Computed values

At the optB86b-vdW level, rock-salt europium monoselenide (Fm-3m, cubic) shows a bulk modulus of 49 GPa. In experiments on EuSe (Fm-3m), the bulk modulus is 52 GPa (298 K).
At the DFT-PBEsol level, triclinic Ga6N2P2SbAs (P1, triclinic) shows a bulk modulus of 91 GPa.
At the r²SCAN+rVV10 level, cubic Sr2HgSn (Fm-3m, cubic) shows a bulk modulus of 35 GPa.
According to DFT-r2SCAN, NbS (P-6m2) has a bulk modulus of 189 GPa.
At the DFT-r2SCAN level, tetragonal Sc3Ni5B2 (P4/mbm, tetragonal) shows a bulk modulus of 152 GPa.
At the DFT-PBEsol level, trigonal HfSn2C3 (P3m1, trigonal) shows a bulk modulus of 142 GPa.
At the DFT-r2SCAN level, monoclinic RhIrGe4 (C2/c, monoclinic) shows a bulk modulus of 147 GPa.
At the DFT-r2SCAN level, monoclinic Rb5Li6B11O22 (C2, monoclinic) shows a bulk modulus of 50 GPa.
At the r²SCAN+rVV10 level, triclinic ZnGa2TeSe3 (P1, triclinic) shows a bulk modulus of 44 GPa.
According to DFT-r2SCAN, tetragonal Li5Sn2Bi (P4/nmm, tetragonal) has a bulk modulus of 35 GPa.
At the BEEF-vdW level, SrYPt2Zn2 (P-3m1) shows a bulk modulus of 64 GPa.
According to DFT-r2SCAN, rhombohedral Mg2Cu3Ga (R-3m, rhombohedral) has a bulk modulus of 100 GPa.
At the r²SCAN+U level, Ni5VO4(BO3)2 (Pmc21) shows a bulk modulus of 190 GPa.
At the DFT-r2SCAN level, triclinic BaP8 (P-1, triclinic) shows a bulk modulus of 41 GPa.
At the DFT-PBEsol level, LiHf2N3 (P-3m1) shows a bulk modulus of 147 GPa.
According to DFT-PBEsol, orthorhombic Ag3TeSe4 (Cmmm, orthorhombic) has a bulk modulus of 73 GPa.
According to DFT-r2SCAN, NiCu2Zn (P4/mmm) has a bulk modulus of 167 GPa.
At the DFT-r2SCAN level, MgCoRh2C (P4/mmm) shows a bulk modulus of 197 GPa.
According to DFT-r2SCAN, hexagonal Sc3PdPt2In3 (P-62m, hexagonal) has a bulk modulus of 116 GPa.
According to r²SCAN+U, monoclinic Fe4O5 (C2, monoclinic) has a bulk modulus of 112 GPa. When Fe4O5 (high-pressure Fe4O5, Cmcm) is measured, the bulk modulus is 188 GPa (powder, 300 K, synchrotron XRD in diamond-anvil cell).
According to DFT-r2SCAN, Co3Al4 (Ia-3d) has a bulk modulus of 165 GPa.
At the DFT-r2SCAN level, Na2HfTe3 (C2/m) shows a bulk modulus of 29 GPa.
At the r²SCAN+U level, rhombohedral MnBO3 (R-3, rhombohedral) shows a bulk modulus of 162 GPa.
At the DFT-r2SCAN level, cubic ordered Zr0.5Ti0.5Fe2 (F-43m, cubic) shows a bulk modulus of 142 GPa.